* PdS (space group P42/mmc): PET-OMAD-S (machine-learned potential) α_V/3 (300 K) 9.158 10⁻⁶/K, Grüneisen parameter at 300 K 1.266, Cp (300 K) 44.40 J/(mol K), S at 298.15 K 57.00 J/(mol K); vs experiment: PdS (P42/m): heat capacity = 43.64 J/(mol K) (298.15 K, adiabatic), standard entropy = 46 J/(mol K) (298 K)